formula & space group & system & functional & remark & top optical phonon [cm-1] & measured \\
\hline
HgSSe3Zn3 & Cm & - & Stillinger-Weber (force field) & without LO-TO splitting & 429 & - \\
BiPSc2 & P6_3/mmc & - & HISS & without LO-TO splitting & 301 & - \\
CaLa2NPt & P4/mmm & - & DFT-HSE06 & without LO-TO splitting & 438 & - \\
PtRu & P4/mmm & +2.25% shear strain between [100] and [001] & PET-OMAD-S (machine-learned potential) & without LO-TO splitting & 210 & - \\
BeGeNa2S4 & I-4 & - & PET-OMat-S (machine-learned potential) & without LO-TO splitting & 520 & - \\
CoSi2Y & Cmcm & - & DFT-r2SCAN & without LO-TO splitting & 430 & - \\
Zr3Pd4P4 & I-42m & - & PET-OMAD-S (machine-learned potential) & without LO-TO splitting & 398 & - \\
CuF6Pt & Cc & - & DFT-r2SCAN & without LO-TO splitting & 623 & - \\
chi-Co3W & - & - & PET-OMat-S (machine-learned potential) & without LO-TO splitting & 298 & - \\
orthorhombic SiSe2 & Ibam & - & r2SCAN+rVV10 & without LO-TO splitting & 505 & highest zone-centre phonon = 515 cm⁻¹ (bulk chain structure of edge-sharing tetrahedra, Raman) \\
Ca2Pd3Si & R-3m & -1% biaxial strain in the (11-20) plane & DFT-PBEsol & without LO-TO splitting & 300 & - \\
MgSe6Zn5 & R3 & - & MACE-MPA-0 (machine-learned potential) & without LO-TO splitting & 267 & - \\
Ge2Ta2WZr & I4mm & on the lattice of HfZrTa2Ge2 & DFT-PBEsol & without LO-TO splitting & 249 & - \\
Ag3Co4Ni & R-3m & - & EAM (force field) & without LO-TO splitting & 267 & - \\
Al3Ge3ILi4O12 & P-43n & - & DFT-r2SCAN & without LO-TO splitting & 919 & - \\
Tb5Ge3C & P63/mcm & - & DFT-r2SCAN & has imaginary modes; without LO-TO splitting & 563 & - \\
Rb2InScS4 & P2/m & - & r2SCAN+D3(BJ)-ATM & without LO-TO splitting & 309 & - \\
O6SSrZr & P312 & +2.4% shear strain between [11-20] and [0001] & DFT-PBEsol & without LO-TO splitting & 738 & - \\
Al6STe2 & C2/m & - & PET-OMat-S (machine-learned potential) & without LO-TO splitting & 339 & - \\
germanium ditelluride (GeTe2) & P-3m1 & on the lattice of PtTe2 & DFT-HSE06 & without LO-TO splitting & 189 & - \\
AlRu5W4 & P4/mmm & - & PET-OMat-S (machine-learned potential) & without LO-TO splitting & 336 & - \\
Ge2S3SeSn2 & Cm & -2% biaxial strain in the (001) plane & DFT-r2SCAN & doubtful: it relaxed to a cell whose proportions differ from the given one's by over 8%; without LO-TO splitting & 249 & - \\
PdNiGe & P4/nmm & - & DFT-r2SCAN & without LO-TO splitting & 291 & - \\
AuBa2O6Sc & Fm-3m & - & DFT-r2SCAN & without LO-TO splitting & 716 & - \\
AsRuTe & P2_1/c & - & DFT-HSE06 & without LO-TO splitting & 312 & - \\
In2PbC & P63/mmc & - & DFT (LDA) & without LO-TO splitting & 355 & - \\
AsAuO4Pb & P-1 & - & DFT-PBEsol & without LO-TO splitting & 808 & - \\
Al2BaBi2O7 & R32 & - & SevenNet-0 (machine-learned potential) & without LO-TO splitting & 867 & - \\
Hg2MgSe6Zn3 & P3m1 & - & DFT-PBEsol & without LO-TO splitting & 307 & - \\
rhombohedral molybdenum disulfide & - & +3% uniaxial strain along [11-20] & r2SCAN+D3(BJ) & without LO-TO splitting & 465 & unstrained MoS2 (P63/mmc): highest zone-centre phonon = 470 cm⁻¹ (300 K, infrared reflectivity) \\
Mg6MnSe8 & Fm-3m & - & DFT-r2SCAN & without LO-TO splitting & 337 & - \\
AsCa3Cd2P3 & Cm & - & PET-OMAD-S (machine-learned potential) & without LO-TO splitting & 334 & - \\